Simulation summary

When BaAl₂Se₂S₂ (F222) is calculated with HSE06, the calculated E_gap is 4.4 eV.
We ran PBE on titanium trialuminide (P4/mmm) and found that its calculated E_gap is 0.0 eV. Experimentally, TiAl3 (phase not stated) has a band gap of 0 eV (metallic, no gap).
We ran HSE06@PBE on SrZnAsF (P4/nmm) and found that its calculated E_gap is 1.4 eV.
We ran HSE06 on Cu2O (Pn-3m) and found that its calculated E_gap is 2.1 eV. Experiment gives it a band gap of 2.1 eV (298 K).
We ran r2SCAN on sodium tetrachlorobismuthate (P-1) and found that its calculated E_gap is 3.9 eV.
We ran HSE06@PBE on halite (sodium chloride) (-0.8% strain applied along the [110] axis) and found that its calculated E_gap is 6.5 eV. In the lab, unstrained NaCl (Fm-3m) shows a band gap of 9.0 eV (approximate value).
When copper chromium diselenide (R3m) is calculated with HSE06, the calculated E_gap is 0.9 eV.
We ran r2SCAN on AcMnPO (P4/nmm) and found that its calculated E_gap is 1.1 eV.
When M-yttrium tantalate (C2/c) is calculated with DD-r2SCANH with spin-orbit coupling, the calculated E_gap is 6.7 eV. As measured, it has a band gap of 5.0 eV (transmittance).
We ran PBEsol on MoAlB MAB phase (Cmcm) (10 GPa) and found that its calculated E_gap is 0.0 eV. In experiments on MoAlB (Cmcm) at ambient pressure, the band gap is 0 eV (a metal, no gap).
When Cd₂TiGeO₆ (R-3) is calculated with HSE06, the calculated E_gap is 4.0 eV.
When RbIrSeS (P3m1) is calculated with HSE06, the calculated E_gap is 2.2 eV.
When OsO2 (P42/mnm) is calculated with r2SCAN, the calculated E_gap is 0.0 eV.
We ran r2SCAN on Rh2IrZnAl2 (P-3m1) and found that its calculated E_gap is 0.0 eV.
When Pt₇Sb (Fm-3m) is calculated with r2SCAN, the calculated E_gap is 0.0 eV.
When TaMoSn₂S₈ (Pmm2) (biaxial ε_∥ = -0.5%, (010) plane) is calculated with PBE+D3(BJ), the calculated E_gap is 0.0 eV.